Simulation summary

formula & symmetry & case & theory & result & lab value \\
\hline
Mo2Ru3Ni & P3m1 & +2.25% shear deformation between [11-20] and [1-100] & PET-OMat-S (machine-learned potential) & lowest q = 0 optical phonon frequency ν_opt (minus sign if imaginary) 65.26 1/cm & - \\
C8H14F3PS & P-1 & - & r²SCAN+rVV10 & number of electrons in occupied 3p states per S atom 4.6; occupied S 3p band center relative to the valence band maximum -0.82 eV; number of electrons in occupied 2p states per F atom 5.2; occupied F 2p band center relative to the valence band maximum -6.93 eV & - \\
manganese diantimonide (MnSb2) & Pa-3 & - & r2SCAN meta-GGA & largest site-resolved magnetic moment 3.59 μB; net magnetization 0.49 T; absolute spin polarisation at the Fermi level 31 %; FM stabilisation energy against the most favourable competing order 22 meV per magnetic atom & MnSb2 (Pnnm): ordered moment = 2.7 μB (for Mn, 4 K, powder neutron diffraction) \\
Nb2Co3Zn2(0001) surface & R-3m & 12.6 Å thin film & PBEsol+DMFT & largest long-lived d-shell local moment in the paramagnetic state 0.479 μB; largest equal-time local magnetic moment of any d shell 1.754 μB; mass enhancement m*/m 1.541 & - \\